DFT results

tetragonal dimanganese boride, double counting: fixed, bands: pbesol, kelvin: 300 by PBEsol+DMFT at 300 K with a fixed double counting, paramagnetic -> paramagnet's gap by DMFT 0.0 eV, mass enhancement by DMFT 1.77, electronic heat capacity coefficient γ by DMFT, per formula unit 10.4 mJ/(mol K²), paramagnet's largest lasting local moment along one axis by DMFT 0.36 μB, largest instantaneous local moment along one axis by DMFT 2.08 μB; vs measured: Mn2B (phase not stated): band gap = 0 eV (a metal, no gap), Sommerfeld coefficient = 13.761 mJ/(mol K²)
YCoGe (yttrium cobalt germanide) (space group P$\bar{6}$2m) by PBEsol+DMFT at 600 K with a fixed double counting, paramagnetic -> paramagnet's gap by DMFT 0.0 eV, mass enhancement by DMFT 2.10, electronic heat capacity coefficient γ by DMFT, per formula unit 9.7 mJ/(mol K²), largest instantaneous local moment along one axis by DMFT 1.59 μB, paramagnet's largest lasting local moment along one axis by DMFT 0.70 μB; vs measured: YCoGe (Pnma): band gap = 0 eV (a metal, no gap), Sommerfeld coefficient = 6.6 mJ/(mol K²) (below 10 K, from the specific heat, on a single crystal)
Ni (space group Fm-3m), u: 7.7, double counting: fixed, bands: pbesol, kelvin: 600 by PBEsol+DMFT at 600 K with U = 7.7 eV and a fixed double counting, paramagnetic -> paramagnet's gap by DMFT 0.0 eV, mass enhancement by DMFT 2.05, electronic heat capacity coefficient γ by DMFT, per formula unit 20.3 mJ/(mol K²), paramagnet's largest lasting local moment along one axis by DMFT 0.30 μB, largest instantaneous local moment along one axis by DMFT 1.04 μB; vs measured: Ni (Fm-3m): band gap = 0 eV (a metal, no gap); Ni (fcc, Fm-3m): Sommerfeld coefficient = 7.28 mJ/(mol K²) (specific heat)
NiSi (space group Pmmn), double counting: fixed, bands: r2scan, kelvin: 600 by r²SCAN+DMFT at 600 K with a fixed double counting, paramagnetic -> paramagnet's gap by DMFT 0.0 eV, mass enhancement by DMFT 1.11, electronic heat capacity coefficient γ by DMFT, per formula unit 1.2 mJ/(mol K²), paramagnet's largest lasting local moment along one axis by DMFT 0.00 μB, largest instantaneous local moment along one axis by DMFT 0.94 μB; vs measured: NiSi (Pnma): band gap = 0 eV (metallic, no gap), Sommerfeld coefficient = 1.73 mJ/(mol K²)